First-principles data

orthorhombic ZrPtAl2 (space group Pnma)
functional: r²SCAN
calculated band gap with spin-orbit coupling: 0.00 eV

melilite-type Sr2ZnSi2O7, neodymium replacing strontium, Δμ at the growth limit of lowest defect ΔH_f
functional: r²SCAN with HSE06 band edges
remark: further charges may be stable
formation energy with Fermi level at valence band top (charge +1): -3.30 eV
formation energy with Fermi level at valence band top (charge 0): 1.85 eV
formation energy with Fermi level at valence band top (charge -1): 8.23 eV

orthorhombic Mg2PdAu5 (space group Pbam)
functional: r²SCAN
reflectance (450 nm): 54 %
reflectance (550 nm): 57 %
reflectance (633 nm): 69 %
reflectance (650 nm): 71 %

monoclinic FePS (space group P2_1/c)
functional: r²SCAN + spin-orbit coupling
remark: The undoped crystal's own electrons and holes change the coefficient by 10 μV/K or more up to 10¹⁹ per cm³ at 600 K and up to 10²⁰ at 900 K, and the second set's often at heavier doping and lower temperature too. Those values, of which some even have their sign reversed, hang on the gap, and on giving electrons and holes the same relaxation time. r2SCAN usually makes a gap too narrow
undoped conductivity over relaxation time (best conducting, 600 K): 0.023 ×10¹⁸ per Ω m s
undoped conductivity over relaxation time (best conducting, 900 K): 0.33 ×10¹⁸ per Ω m s
undoped conductivity over relaxation time (second, 600 K): 0.019 ×10¹⁸ per Ω m s
undoped conductivity over relaxation time (second, 900 K): 0.28 ×10¹⁸ per Ω m s
undoped conductivity over relaxation time (third, 600 K): 0.014 ×10¹⁸ per Ω m s
undoped conductivity over relaxation time (third, 900 K): 0.21 ×10¹⁸ per Ω m s

tetragonal Cr4MnAl (space group P4/mmm)
functional: r²SCAN
field gradient Vzz (Mn): -0.76 ×10²¹ V/m²
field gradient's asymmetry (Mn): 0.00
quadrupole coupling size (Mn): 6.04 MHz
highest NQR line (Mn): 1.81 MHz
field gradient Vzz (Al): -0.32 ×10²¹ V/m²
field gradient's asymmetry (Al): 0.00

BiCuO2 (space group P21/m)
functional: r²SCAN + spin-orbit coupling
remark: The undoped crystal's own electrons and holes change the coefficient by 10 μV/K or more up to 10¹⁹ per cm³ at 900 K, and the second set's often at heavier doping and lower temperature too. Those values, of which some even have their sign reversed, hang on the gap, and on giving electrons and holes the same relaxation time. r2SCAN usually makes a gap too narrow. HSE06 gives these bands a gap of 1.75 eV
undoped Seebeck coefficient (600 K): -504 μV/K
undoped Seebeck coefficient (900 K): -370 μV/K

orthorhombic La4InSbN (space group Cmcm)
functional: r²SCAN+rVV10
volume: 29.7 Å³ per atom

Rb3TlNd4Te8 (space group R-3m), temperature: 300, mass of: Tl, mass: 114.8
functional: Boltzmann equation in r²SCAN+rVV10, with Tl's mass set to 114.8
share of the heat-carrying phonons' scattering that is by four-phonon collisions at 300 K by the Boltzmann equation in r2SCAN, with one element's mass changed: 18.6 %
free path beyond which half of the heat is carried at 300 K by the Boltzmann equation in r2SCAN, with one element's mass changed: 7.4 nm
lattice thermal conductivity along a at 300 K by the Boltzmann equation in r2SCAN, with one element's mass changed: 1.20 W/(m K)
lattice thermal conductivity along b at 300 K by the Boltzmann equation in r2SCAN, with one element's mass changed: 1.20 W/(m K)
lattice thermal conductivity along c at 300 K by the Boltzmann equation in r2SCAN, with one element's mass changed: 0.98 W/(m K)

(100) monoclinic CaMg2Zn9 surface (space group C2/m), 12.7-Å-thick slab
functional: HSE06
remark: doubtful: it includes the strain energy of another functional's geometry
surface energy: 0.91 J/m²

monoclinic K3Cd2SbO6 (space group C2/m), potassium vacancy, 4g site at (0, 0.32, 0), under growth conditions most favorable to the defect
functional: r²SCAN with HSE06 band edges
remark: further charges may be stable
formation energy with Fermi level in mid gap: 0.29 eV

PtTc in contact with a-Al2O3
functional: r²SCAN with HSE06 band edges
remark: a learned potential made the glass; doubtful
hole barrier: 3.42 eV

β-AgVO3 (space group Cm), C on O's site, site 2a at 0.43 0 0.85
functional: HSE06
transition level above valence band (+4/+3): 0.20 eV
transition level below conduction band (+4/+3): 2.65 eV

LiMgPdSn-type CrFeCoGe
functional: r²SCAN
lattice constant a: 5.674 Å
density: 8.706 g/cm³
mean distance to the nearest neighbour: 2.457 Å
experiment: a = 5.77 Å (295 K, X-ray diffraction)

monoclinic Pd6Ag3Ga (space group P2_1/m)
functional: r²SCAN
states at the Fermi level per eV per atom of its element (Pd 4d): 0.48
states at the Fermi level per eV per atom of its element (Ag 4d): 0.076
states at the Fermi level per eV per atom of its element (Ga 4s): 0.11
states at the Fermi level per eV per atom of its element (Ga 4p): 0.23

hexagonal Ca(OH)Cl (space group P6_3mc), chlorine antisite on the oxygen site, Δμ at the growth limit of lowest defect ΔH_f
functional: r²SCAN with HSE06 band edges
formation energy with Fermi level at valence band top (charge +1): -1.24 eV
formation energy with Fermi level at valence band top (charge 0): 3.63 eV
formation energy with Fermi level at valence band top (charge -1): 7.08 eV

rhombohedral PbBiFeTiO6 (space group R3)
functional: r²SCAN+U
bulk modulus: 105 GPa

Sc6GeSe5 (space group C2/m)
functional: r²SCAN
plasma energy in r2SCAN: 4.13 eV
resistivity at 300 K of a square wire 8 nm wide in r2SCAN: 50.2 μΩ cm
phonon-limited resistivity at 77 K by Ziman's formula in r2SCAN: 4.11 μΩ cm
Drude lifetime of the electrons at 300 K in r2SCAN: 9.7 fs
rise of the phonon-limited resistivity with temperature at 300 K in r2SCAN: 0.368 % per K
ratio of the highest to the lowest resistivity by direction in r2SCAN: 1.18

monoclinic SrAg3Sn (space group Cm)
functional: r²SCAN
plasma frequency: 3.93 eV
rms Fermi velocity: 6.49 ×10⁵ m/s
resistivity times mean free path: 22.5 ×10⁻¹⁶ Ω m²
lowest plasma frequency: 3.52 eV
highest plasma frequency: 4.35 eV
resistivity times mean free path along best axis: 18.2 ×10⁻¹⁶ Ω m²

Sc3Co8Zn (space group R3m)
functional: r²SCAN
formation energy: -0.22 eV per atom

rhombohedral Ga4C3 (space group R-3m), ε_biax = +0.8% in the (0001) plane
functional: PET-OMat-S (machine-learned potential)
lowest optical phonon at the zone centre (negative if imaginary): 88.67 cm⁻¹

rhombohedral K2Si4O9 (space group R3m)
functional: r²SCAN
net magnetic moment: 0.00 μB per atom

orthorhombic InS (space group Pnnm), calcium replacing indium
functional: r²SCAN, against HSE06's band edges
defect's donor level, below the conduction-band bottom: 1.45 eV
defect's acceptor level, above the valence-band top: 1.10 eV
defect's deepest level, from the nearer band edge: 1.10 eV
peak of the defect's emission: 0.56 eV
defect's classical barrier to capture: 0.14 eV

orthorhombic La2Pd5Sn3 (space group Ibam)
functional: r²SCAN
plasma frequency: 2.61 eV
rms Fermi velocity: 2.85 ×10⁵ m/s
resistivity times mean free path: 23.3 ×10⁻¹⁶ Ω m²
lowest plasma frequency: 2.45 eV
highest plasma frequency: 2.90 eV
resistivity times mean free path along best axis: 18.4 ×10⁻¹⁶ Ω m²

hexagonal Sc3Zr3PdTe2 (space group P-62m)
functional: r²SCAN
electrons per atom (filled shells, Te 5s): 1.6
band centre from the Fermi level (filled shells, Te 5s): -12.81 eV
electrons per atom (filled shells, Te 5p): 4.4
band centre from the Fermi level (filled shells, Te 5p): -4.69 eV

rock-salt KBr (space group Fm-3m), +1.5% uniaxial strain along [111]
functional: PET-MAD-S 1.6+D3(BJ) (machine-learned potential)
volume: 35.2 Å³ per atom
experiment: unstrained KBr (Fm-3m): volume = 35.94 Å³/atom (diffraction)

Cs2ScGaTe4 (space group Fddd)
functional: r²SCAN+rVV10
formation energy: -1.12 eV per atom

orthorhombic Ge3O4 (space group Pbam)
functional: r²SCAN
static dielectric constant: 14.0

orthorhombic Ti2MoN4 (space group Cmmm)
functional: r²SCAN
net magnetic moment: 0.00 μB per atom

MgSc3N (space group Pm-3m)
functional: PBEsol
density of states within about 0.2 eV of the Fermi level: 1.160 states/eV per atom

cubic ordered ZnSe0.75S0.25 (space group P-43m)
functional: MPB, on r²SCAN with the gap of HSE06
least pitch of two waveguides at 1550 nm: 1706 nm

trigonal RbUV2O8 (space group P-3m1)
functional: r²SCAN+U
quadrupole coupling size (V): 3.39 MHz
highest NQR line (V): 0.727 MHz

Mn3Ag0.25Cu0.75N (space group Pm-3m), random alloy
functional: r²SCAN
mean sizes of spin moments in atomic spheres (Mn): 3.21 μB
mean sizes of spin moments in atomic spheres (Cu): 0.05 μB
mean sizes of spin moments in atomic spheres (N): 0.06 μB